Computed values

| Crystal | Symmetry | System | Functional | Remark | Result | experiment |
|---|---|---|---|---|---|---|
| tetragonal lanthanum ruthenium iridium boride LaRuIrB$_2$ | I-4m2, #119 | - | DFT (r2SCAN) | - | volume-normalized absorption cross section of a small nanosphere in water (400–700 nm) 12 μm²/μm³; volume-normalized absorption cross section of a small nanosphere in water (700–1350 nm) 7.9 μm²/μm³ | - |
| tetragonal MnGa(101) contact to monoclinic CaGa$_4$O$_7$(100) | - | - | r²SCAN+rVV10 with HSE06 band edges | this method failed a lab check: a barrier's change between two metals on one substrate | Schottky barrier to the conduction band 1.44 eV; Schottky barrier to the valence band 3.05 eV | - |
| monoclinic Ga$_2$Te$_2$Se | Cc, #9 | - | r²SCAN+rVV10 | - | mean Bader atomic volume of gallium 16.9 Å3; mean Bader atomic volume of tellurium 38.8 Å3; mean Bader atomic volume of selenium 32.3 Å3 | - |
| rock-salt indium monotelluride (100)/hexagonal zirconium diboride (10-11) interface | - | - | r²SCAN+rVV10 | - | ideal work of separation (W$_{sep}$) 1.49 J/m^2; minimum atom–atom distance between film and substrate 2.27 Å; work function of the film minus that of the substrate 0.312 eV | - |
| tetragonal calcium tin germanide Ca$_2$SnGe$_2$ | P4/mbm, #127 | - | DFT (r2SCAN) | - | interband part of Im ε(ω) at a photon energy of 0.5 eV 55; interband part of Im ε(ω) at a photon energy of 0.75 eV 33; interband part of Im ε(ω) at a photon energy of 1 eV 17; interband part of Im ε(ω) at a photon energy of 1.25 eV 17; interband part of Im ε(ω) at a photon energy of 1.5 eV 24; interband part of Im ε(ω) at a photon energy of 2 eV 25 | - |
| cassiterite (tin(IV) oxide) | - | $\mathrm{Se_{O}}$, doped with 3.12% selenium | DD-RSH-CAM+SOC | - | calculated largest gap near E$_F$ 2.728 eV; calculated gap between the highest occupied and lowest unoccupied levels 2.728 eV | undoped SnO2 (P42/mnm): band gap 3.6 eV (300 K, optical) |
| rhombohedral Bi$_2$Se$_2$S | R-3m, #166 | (0001) surface plane, outermost layer Se, subsurface Bi | r²SCAN+rVV10 | - | displacement of surface selenium atoms away from the middle of the slab -0.01 Å | - |
| CuInSiS4 | I-4 | Tm on In's site, in the growth that favours it most | r²SCAN with HSE06 band edges | - | energy of formation for net charge +1 with the electron chemical potential at the VBM 0.92 eV; energy of formation for net charge 0 with the electron chemical potential at the VBM 0.95 eV; energy of formation for net charge -1 with the electron chemical potential at the VBM 3.70 eV; energy of formation for net charge -2 with the electron chemical potential at the VBM 6.20 eV | - |
| hexagonal Ca-Sn compound Ca$_3$Sn | P6$_3$/m, #176 | - | DFT (r2SCAN) | - | elastic constant C$_{11}$ 40.3 GPa; elastic constant C$_{12}$ 10.5 GPa; elastic constant C$_{13}$ 20.3 GPa; elastic constant C$_{33}$ 67.0 GPa; elastic constant C$_{44}$ 26.0 GPa | - |
| pseudocubic cadmium indium selenide | - | absolute temperature 300 K | r²SCAN+rVV10 | - | third- to second-order force ratio F$_3$/F$_2$ in percent at classical thermal displacements 20; four-phonon share of heat-carrying phonon scattering in per cent 17; percentage contribution of tunneling to thermal conductivity 2 | - |
| Sc4GaN5 | Immm | - | DFT (LDA) | - | calculated minimum direct energy gap 0.692 eV | - |
| triclinic PuTlH$_2$Br$_8$ | P-1, #2 | - | hybrid DFT (HSE06) | - | calculated bandgap energy 1.1 eV | - |